Simulation summary

HISS predicts that ZrTiZnN in P2/m has a volume of 15 Å³/atom. HISS+SOC predicts that VWCu2 in Cmmm has a volume of 13 Å³/atom. MACE-MPA-0 (machine-learned potential) gives rutile stannic oxide in P4<sub>2</sub>/mnm a volume of 13 Å³/atom. Experiment gives it a volume of 11.92 Å³/atom (diffraction). HSE06 predicts that Cs<sub>2</sub>YScO<sub>4</sub> in P-3m1 has a volume of 17 Å³/atom. r2SCAN predicts that Ba<sub>3</sub>CaPa<sub>2</sub>N<sub>6</sub> in C2/m has a volume of 18 Å³/atom. r2SCAN+rVV10 gives 1T-NbSe2 in P-3m1 a volume of 22 Å³/atom. In experiments on NbSe2 (P-6m2), the volume is 22.24 Å³/atom (diffraction). HSE06 gives CaAg<sub>5</sub>In in I-4m2 a volume of 21 Å³/atom. r2SCAN gives indium vanadate in P-1 (spin-paired calculation) a volume of 11 Å³/atom. In experiments on InVO4 (Cmcm), the volume is 13.53 Å³/atom (diffraction). r2SCAN gives NbVInC in P-3m1 a volume of 15 Å³/atom. r2SCAN gives Y<sub>4</sub>Pt<sub>3</sub>Ga in Pmm2 a volume of 22 Å³/atom. r2SCAN gives ytterbium ruthenate in Fd-3m a volume of 12 Å³/atom. r2SCAN predicts that Sr<sub>2</sub>C<sub>12</sub>HF in P3m1 has a volume of 11 Å³/atom.